First-principles data

Formula, Space group, Theory, Result, lab value
rutile germanium dioxide, -, Boltzmann equation in the hybrid HSE06, "share of the lattice thermal conductivity that is tunnelling between modes at 300 K by the Boltzmann equation in HSE06 0.55 %; ratio of the lattice thermal conductivity in HSE06 at 300 K in the best direction to that in the worst 1.6; lattice thermal conductivity in HSE06 at 300 K in the worst direction 38.28 W/(m K); mean width of the phonons, as a share of their frequency, in HSE06 at 300 K 0.9 %; mean lattice thermal conductivity at 300 K by the Boltzmann equation in HSE06 46.46 W/(m K)", "GeO2 (P42/mnm): thermal conductivity 52.9 W/(m K) (film, 1100 nm, along c, 300 K, time-domain thermoreflectance)"
orthorhombic ZnGeN2, Pna21, Boltzmann equation in the hybrid HSE06, "share of the lattice thermal conductivity that is tunnelling between modes at 300 K by the Boltzmann equation in HSE06 0.34 %; ratio of the best direction's lattice thermal conductivity to the worst's at 300 K by the Boltzmann equation in HSE06 1.08; lattice thermal conductivity in its worst direction at 300 K by the Boltzmann equation in HSE06 61.19 W/(m K); mean width of the phonons, as a share of their frequency, at 300 K by the Boltzmann equation in HSE06 0.71 %; mean lattice thermal conductivity in HSE06 at 300 K 63.68 W/(m K)", -